Calculated properties

La4ZrN5 (I4); r2SCAN meta-GGA; elastic constant C11: 240 GPa; elastic constant C12: 90.6 GPa; elastic constant C13: 81.8 GPa; elastic constant C33: 171 GPa; elastic constant C44: 69.3 GPa; elastic constant C66: 82.4 GPa
MnBeGeSiAs4 (I-4); DFT-LDA; magnetic moment per atom: 0.61 μB/atom
Cs3Tm2BiSe6 (C2/m); r²SCAN+rVV10 (remark: 4f levels left out); energy above the ground-state hull: 0.0 meV/atom; volumetric mass density: 6.18 g/cc; heat of formation with spin-orbit effects included: -1.636 eV per atom
Zn2InGaAs2S2 (Pm); r2SCAN meta-GGA; compression modulus: 68 GPa
Y4ZrAl5 (P4/mmm); r2SCAN meta-GGA; ρλ along the worst axis: 45.3 ×10⁻¹⁶ Ω m²; spin polarization P of the electric current: -4 %
Mg4TiN4 (P-1); r2SCAN meta-GGA (remark: without LO-TO splitting); highest Γ-point phonon frequency: 788 cm^-1
Fe13Si2 (C2/m); r2SCAN meta-GGA; d ln M/d ln V: 0.75; bulk modulus (K): 174 GPa
Li3GdAs2 (P-3m1); r²SCAN shifted to the HSE06 gap; calculated excess of the optical onset over the energy gap: 0.96 eV; threshold energy for direct absorption of 10 per micrometer: 1.79 eV; linear absorption coefficient (direct transitions, 589 nm): 24 per μm; η_max of an ideal 0.5 μm thick solar cell (direct transitions only): 7.5 %
MgVO2 (Fd-3m); r2SCAN meta-GGA; Weiss constant θ: -1510 K
AlBN2 (P-4m2), -3% uniaxial strain along [100]; GGA-PBEsol; total energy per atom referenced to zero strain: 12.77 meV/atom; uniaxial stress (+ tensile, − compressive): -17.35 GPa
Li2BC5 (Cmcm); r2SCAN meta-GGA; ΔEf: -0.15 eV per atom
TeS2 (C2); HSE06+SOC; intrinsic Seebeck coefficient at 900 K with DOS scattering: 269 μV K⁻¹
Na2InBi (Cmcm); HISS (remark: doubtful); DOS near EF (about ±0.2 eV): 0.410 states/eV per atom
DyNi(SO4)(OH)3 (Pnma); r²SCAN+U; mean-field transition temperature TMF without 4f moments: 28 K; θCW without 4f moments: -27 K
C18H9BF10N2 (P-1); r²SCAN+rVV10; carbon 2p occupation number per atom: 2.5; occupied C 2p band center relative to the valence band maximum: -5.69 eV; hydrogen 1s occupation number per atom: 0.6; occupied H 1s band center relative to the valence band maximum: -5.79 eV; boron 2p occupation number per atom: 2.1; occupied B 2p band center relative to the valence band maximum: -3.60 eV
luzonite-type In3GaAs4 (P-43m), holes; HSE06+SOC; Seebeck coefficient (1e+18 cm⁻³ doping, 600 K): 523 μV K⁻¹; Seebeck coefficient (1e+19 cm⁻³ doping, 600 K): 359 μV K⁻¹; Seebeck coefficient (1e+20 cm⁻³ doping, 600 K): 182 μV K⁻¹; Seebeck coefficient (1e+21 cm⁻³ doping, 600 K): 74 μV K⁻¹
silver chromium diselenide (R3m); r²SCAN shifted to the HSE06 gap; calculated excess of the optical onset over the energy gap: 0.68 eV; threshold energy for direct absorption of 10 per micrometer: 1.99 eV; linear absorption coefficient (direct transitions, 589 nm): 19 per μm; η_max of an ideal 0.5 μm thick solar cell (direct transitions only): 13.9 %
V2CuAl (P4/mmm); PET-OMat-S (machine-learned potential); minimum optical phonon frequency ω_min at the Γ point (imaginary modes negative): 176.7 cm^-1
Ba3ZrP3 (Cmce); r²SCAN+rVV10; volume: 32.1 Å³ per atom
Tl3La3NpS8 (R-3m); r²SCAN+rVV10 shifted to the HSE06 gap; n(E ⊥ c) at 589 nm: 2.58; nc(589 nm): 2.52
SrMg2Ag2 (I4/mmm); r2SCAN meta-GGA; volume: 25.2 Å³ per atom
arsenopyrite-type RhP2 (P21/c); HSE06 hybrid DFT; calculated E_gap: 0.92 eV; vs measured: optical gap 1.0 eV (300 K, direct, approximate)
Na3MnIn3Cl8 (R-3m); r²SCAN+U+rVV10 shifted to the HSE06 gap; n(E ⊥ c) at 589 nm: 2.00; nc(589 nm): 2.02
Mg3V2Al18 (Fd-3m); r2SCAN meta-GGA; Fermi-level DOS projected onto V 3d orbitals (per eV per V atom): 1.13; Fermi-level DOS projected onto Al 3p orbitals (per eV per Al atom): 0.23
BaMoO3(SeO3) (P21/c), point defect N_O, site 4e at 0.06 0.02 0.23; r²SCAN with HSE06 band edges (remark: further charges may be stable); free-to-bound emission linewidth at 300 K (electron capture in charge state 0): 0.65 eV
Al0.63La0.32Si0.05Ox glass; r2SCAN meta-GGA (remark: a learned potential made the glass); static dielectric constant: 13.274
I4/mcm SrS2(001) on Fm-3m SnTe(100); r²SCAN+rVV10; interface separation energy: 1.22 J m⁻²; smallest cross-interface atomic separation: 2.44 angstrom; dipole potential step across the interface: 2.30 eV
Ti2GaC(0001) [P63/mmc]/Ta2O5(110) [C2/c] junction; r²SCAN+rVV10 (remark: this method failed a lab check: work of separation); interface separation energy: 3.06 J m⁻²
Mg3MnI8 (R-3m); r²SCAN+U+rVV10; effective mass of holes in the a–b plane: 1.2 m₀; hole effective mass along the c axis: 1.7 m₀
BaAg2Si2 (I4/mmm); optB88-vdW; volume: 22.0 Å³ per atom
Sb (I41/amd); GGA-PBEsol; volume: 28.2 Å³ per atom; vs measured: Sb (R-3m): volume 30.21 Å³/atom (299 K, diffraction)
MgTa2S4 (Imm2), at 600 K; r2SCAN meta-GGA; third-order anharmonic force in classically sampled thermal configurations as a percent of the harmonic force: 20; percent of heat-carrying phonon scattering due to four-phonon processes: 10; 100 × κC/(κP + κC): 2